Q: What does PBE0 give for the O-Y pair (O_N–Y_Al) in w-AlN?
A: The metastable (+1/0) level relative to the valence band maximum is 5.39 eV and the metastable acceptor ionization energy (0/−1) is 5.39 eV.

Task: estimate the r2SCAN result for a neutral vacant Ru site (Va_Ru) in RuCu3Zn4 in P4/mmm (32-atom supercell).
Answer: electronic density of states near the Fermi level (within about 0.4 eV) 0.352 states/eV per atom

Task: estimate the optB86b-vdW result for Al5N2As2Sb in R3m (remark: doubtful).
Answer: electronic density of states near the Fermi level (within about 0.2 eV) 0.105 states/eV per atom

Q: What does r2SCAN give for Nb4VS8 in P63/mmc?
A: The G-modulus is 65 GPa and the E-modulus is 156 GPa.

Q: What does r2SCAN give for Ca3Mg3In2Ga in P-62m?
A: The indium 5s occupation number per atom is 1.6, the occupied In 5s band center relative to the Fermi level is -5.36 eV, the indium 5p occupation number per atom is 3.4, the occupied In 5p band center relative to the Fermi level is -1.31 eV, the gallium 4s occupation number per atom is 1.6 and the occupied Ga 4s band center relative to the Fermi level is -6.06 eV.

Task: estimate the LDA result for Zr2MoPd in P4/mmm.
Answer: electronic density of states near the Fermi level (within about 0.2 eV) 0.630 states/eV per atom and ⟨vF⟩ 3.737 10⁵ m/s

Task: estimate the r2SCAN result for Mg2Al3GaS4Se4 in P1.
Answer: energy of mixing ΔE_mix (reference states: MgGa2S2Se2 and MgAl2S2Se2, both in space group P1) 0.704 meV per atom

Q: What does r2SCAN+rVV10 give for In2Se3 in C2/m (300 K)?
A: The lattice thermal conductivity (kL) is 0.84 W/(m K), the κ_lat without phonon-isotope scattering is 0.84 W/(m K), the lattice thermal conductivity of a polycrystal with 100 nm grains is 0.72 W/(m K), the lattice thermal diffusivity is 0.55 mm²/s, the ρc_v is 1.54 MJ/(m³ K) and the specific-heat-weighted anharmonic phonon linewidth in percent of frequency is 6.6.
As measured, In2Se3 (α1, hexagonal) has a thermal conductivity of 1.05 W/(m K) (300 K, lattice part).

Task: estimate the r2SCAN result for Ti3CAs in Cmcm.
Answer: λ × mean-squared phonon energy from r2SCAN (SOC correction included, if any) 407 meV² and r2SCAN logarithmically averaged phonon energy ħω_log, with the spin-orbit coupling correction if any 29.7 meV

Task: estimate the r2SCAN with HSE06 band edges result for a vacant Y site (Va_Y) in Y3AlO6 in Cmc21 (Wyckoff position 8b at (0.19, 0.39, 0.04), most favourable chemical potential limit for the defect).
Answer: defect formation energy at mid-gap 1.48 eV

Task: estimate the HSE06 result for the (1 1 2) Ba2Ca2BiSbS surface in I4mm (terminated by a half layer of S, with Sb beneath, from the bulk band edges).
Answer: surface ionisation energy 4.24 eV

Q: What does r2SCAN+rVV10 with HSE06 band edges give for a CaMg2As2 (0001) (P-3m1)/SnTe (111) (Fm-3m) junction?
A: The VBO (CaMg2As2 relative to SnTe) is -0.745 eV and the CBO (CaMg2As2 relative to SnTe) is 0.843 eV.

Q: What does r2SCAN+rVV10 give for ZrSe2 in R-3m?
A: The Zr–Se nearest-neighbor distance is 2.69 angstrom.

Task: estimate the r2SCAN result for CaLa4Si3O13 in P63.
Answer: bulk modulus B 122 GPa

Q: What does LDA give for Ti2MnIn in Cmmm?
A: The electronic density of states near the Fermi level (within about 0.4 eV) is 0.635 states/eV per atom.

Task: estimate the HSE06 with spin-orbit coupling where it matters, at 300 K result for Si16BC14N in P1.
Answer: HSE06 hole DOS mass 1.29 mₑ

Q: What does r2SCAN give for Pt3PbSb2 in Cmcm?
A: The average volume per atom is 21.3 Å^3/atom.

Q: What does r2SCAN+rVV10 give for In2Te3 in Imm2?
A: The Bader partial charge averaged over In sites is 0.80 e and the Bader partial charge averaged over Te sites is -0.53 e.

Task: estimate the PET-OMat-S (machine-learned potential) result for Sc6IrCo in I4/mmm.
Answer: VRH shear modulus G 34.30 GPa, E_VRH 88.34 GPa, single-crystal elastic constant C11 116.8 GPa, single-crystal elastic constant C12 59.23 GPa, single-crystal elastic constant C13 52.73 GPa and single-crystal elastic constant C33 78.36 GPa

Task: estimate the r2SCAN result for NaBe2GaF8 in C2/m.
Answer: energy above the convex hull 39 meV per atom, cohesive energy (E_coh) 4.75 eV/atom and mass density 3.10 g/cm3

Task: estimate the HSE06 result for La on Ba's site in Ba4Bi2O in I4mm (site 4b at 0 0.5 0.16).
Answer: (+1/0) level relative to the valence band maximum 1.07 eV and donor ionization energy (+1/0) 0.00 eV

Task: estimate the PBEsol result for orthorhombic perovskite LaScO3 (+1.2% uniaxial deformation along [010]).
Answer: softest optical mode frequency at q = 0 (negative if unstable) 90.29 cm-1, direction-averaged optical dielectric constant 5.072 and n_avg (long-wavelength limit, mean over directions) 2.252
When LaScO3 (Pnma) is measured, the refractive index is 2.15 (film, ellipsometry at 400 nm).

Q: What does r2SCAN give for MgPt7As2 in I4/mmm?
A: The ρ × λ (worst axis) is 14.2 ×10⁻¹⁶ Ω m².

Task: estimate the r2SCAN result for YMn6Si6 in P6/mmm.
Answer: G-modulus 120 GPa, E-modulus 287 GPa, Poisson's ratio (μ) 0.19, mass density 5.59 g/cm3, bulk modulus under hydrostatic loading 156 GPa and universal anisotropy index (5G_V/GR + KV/KR − 6) 0.11

Q: What does r2SCAN give for In2RuO5 in P-3c1 (remark: the magnetic order is undecided)?
A: The site magnetic moment (max.) is 1.17 Bohr magnetons, the saturation magnetic polarisation Js is 0.25 T, the abs(P(EF)) is 100 % and the lowest energy among non-FM spin configurations, referenced to FM is 0.0 meV per magnetic atom.

Q: What does HSE06 give for the (1 0 1) tetragonal Lu2Ge2O7 surface (O-terminated, with O beneath, from the bulk band edges)?
A: The E_vac − E_CBM is 2.99 eV.

Q: What does optB88-vdW give for Pd3Te8 in R-3 (+0.8% uniaxial deformation along [0001])?
A: The electronic density of states near the Fermi level (within about 0.4 eV) is 0.539 states/eV per atom.

Task: estimate the HSE12s result for In6AlP3As4 in Cm.
Answer: electronic density of states near the Fermi level (within about 0.4 eV) 0.366 states/eV per atom

Task: estimate the HSE06 result for ZnSb2O4 in P42/mbc.
Answer: average volume per atom 15.8 Å^3/atom
In experiments on it, the volume is 15.28 Å³/atom (diffraction).

Q: What does r2SCAN give for Sc2Pt2Zn in Immm?
A: The scandium 3d occupation number per atom is 1.8, the occupied Sc 3d band center relative to the Fermi level is -2.55 eV, the platinum 5d occupation number per atom is 9.0, the occupied Pt 5d band center relative to the Fermi level is -3.98 eV, the zinc 3d occupation number per atom is 10 and the occupied Zn 3d band center relative to the Fermi level is -7.48 eV.

Task: estimate the r2SCAN+rVV10 result for RbHgAsSe3 in P21/m.
Answer: electric field gradient (EFG) Vzz at rubidium nuclei -2.29 ×10²¹ V/m², rubidium electric field gradient (EFG) asymmetry parameter 0.73, size of the Rb NMR quadrupolar coupling CQ 7.40 MHz, highest ν_NQR(Rb) 4.01 MHz, electric field gradient (EFG) Vzz at arsenic nuclei -12.2 ×10²¹ V/m² and arsenic electric field gradient (EFG) asymmetry parameter 0.20

Task: estimate the r2SCAN result for Mg5ZnO6 in P-3m1.
Answer: softest optical mode frequency at q = 0 (negative if unstable) 101.6 cm-1, directionally averaged lattice thermal conductivity κL at 300 K 15.39 W/(m K), κph(300 K) perpendicular to the c axis 18.57 W/(m K), c-axis lattice thermal conductivity at 300 K 9.049 W/(m K) and κl,avg (300 K, no isotope scattering) 16.30 W/(m K)